crystal & space group & functional & upper-to-lower edge frequency ratio of the lowest phonon band gap (machine-learning potential, 1 if no gap) & zero-point energy from a machine-learned potential [meV/atom] & vibrational entropy at 298 K from a machine-learning potential [J/(mol K)] & experiment \\
\hline
WO3 & #176 & a learned potential, harmonic, on a structure that the potential relaxed and DFT didn't & 1.04 & 77.1 & 80.4 & WO3 (P21/c): standard entropy = 75.92 J/(mol K) (298.15 K, evaluated compilation) \\
InGa3S6 & #162 & PET-MAD, harmonic, on a structure that the potential relaxed and DFT didn't & 1.12 & 39.8 & 294 & - \\
sudburyite (PdSb) & P63/mmc & a learned potential, harmonic, on a structure that the potential relaxed and DFT didn't & 1 & 22.8 & 81.6 & - \\
Ti4CoIr & #216 & PET-OMat, harmonic, on a structure that the potential relaxed and DFT didn't & 1 & 32.8 & 190.2 & - \\
Nb3Ge5 & #121 & PET-MAD, harmonic, on a structure that the potential relaxed and DFT didn't & 1.03 & 34.4 & 240.8 & - \\
NiRh4Bi5 & #194 & a learned potential, harmonic, on a structure that the potential relaxed and DFT didn't & 1.06 & 21.5 & 424 & - \\
Ga6Se & Pmna & PET-MAD, harmonic, on a structure that the potential relaxed and DFT didn't & 1.05 & 27.6 & 263.9 & - \\
YCu3O3 & #13 & PET-MAD, harmonic, on a structure that the potential relaxed and DFT didn't & 1 & 53.2 & 186.2 & - \\